{"formula": "Ba3MoO6", "sg": "C2/m", "xc": "DFT (r2SCAN)", "electronic permittivity": 4.47, "ionic permittivity": 32.3, "refractive index": 2.11, "birefringence": 0.023, "reflectance below the gap": 0.128, "electronic polarisability [Å³ per formula unit]": 21.6}
{"formula": "AgBiCa2S4", "sg": "Fmm2", "xc": "DFT (r2SCAN)", "band centre from the valence band top (filled shells, S 3p) [eV]": -2.74}
{"formula": "LiN4Si2V", "sg": "P63/mmc", "xc": "r2SCAN+rVV10", "net moment [μB/atom]": 0.00}
{"formula": "B2 NiAl", "sg": "Pm-3m", "xc": "revTPSS", "volume [Å³/atom]": 11.7, "experiment": "volume 11.96 Å³/atom (diffraction)"}
{"formula": "alpha-TeO2", "sg": "P41212", "case": "Al on Te's site, in the growth that favours it most", "xc": "r2SCAN with HSE06 band edges", "remark": "further charges may be stable", "formation energy with Fermi level at valence band top (charge -1) [eV]": 3.60, "formation energy with Fermi level at valence band top (charge -3) [eV]": 10.96}
{"formula": "(110)-oriented SbScSe surface", "sg": "P4/nmm", "case": "13.4 Å film", "xc": "SCAN+rVV10", "remark": "doubtful: it includes the strain energy of another functional's geometry", "surface energy [J/m2]": 0.63}
{"formula": "(10-17)-oriented MgN3NbO3Zr2 surface", "sg": "R3", "xc": "DFT (r2SCAN)", "remark": "may be polar", "surface energy [J/m2]": 1.60}
{"formula": "spinel CuRh2S4", "sg": "Fd-3m", "xc": "HSEsol", "net moment [μB/atom]": 0.10}
{"formula": "melt-quenched amorphous 50ZnO–20WO3–18SiO2–12GeO2 (mol%)", "xc": "DFT (r2SCAN)", "remark": "a learned potential made the glass", "static dielectric constant": 10.0}
{"formula": "F6SrZn2", "sg": "C2/m", "xc": "DFT (r2SCAN)", "remark": "without LO-TO splitting", "top optical phonon [cm-1]": 468}
{"formula": "Mg2FeNbO6", "sg": "R3", "xc": "r2SCAN+U", "energy above hull [meV/atom]": 33, "density [g/cm³]": 4.60}
{"formula": "YbRhSn", "sg": "P-62m", "xc": "DFT (r2SCAN)", "interband ε2 (0.5 eV)": 89, "interband ε2 (0.75 eV)": 66, "interband ε2 (1 eV)": 49, "interband ε2 (1.25 eV)": 30, "interband ε2 (1.5 eV)": 23, "interband ε2 (2 eV)": 15}
{"formula": "LaAgZnAs2", "sg": "P3m1", "xc": "hybrid DFT (HSE06)", "calculated band gap [eV]": 0.82}
{"formula": "RbBS2", "case": "(11-20) film, about 8 Å thick, with K for the outermost Rb", "xc": "hybrid DFT (HSE06)", "calculated smallest direct gap [eV]": 3.882}
{"formula": "Pd2RuSc3", "sg": "P4/mmm", "xc": "DFT (r2SCAN)", "colour CIELAB (L*)": 72, "colour CIELAB (a*)": 6, "colour CIELAB (b*)": 7, "colour CIELAB (C*)": 9}
{"formula": "AgCd2GaSe4", "sg": "I-42m", "case": "p-type carriers", "xc": "HSE06 + SOC", "Seebeck coefficient at 300 K (doping 1e+18 per cm³) [μV/K]": 467, "Seebeck coefficient at 300 K (doping 1e+19 per cm³) [μV/K]": 278, "Seebeck coefficient at 300 K (doping 1e+20 per cm³) [μV/K]": 133, "Seebeck coefficient at 300 K (doping 1e+21 per cm³) [μV/K]": 52}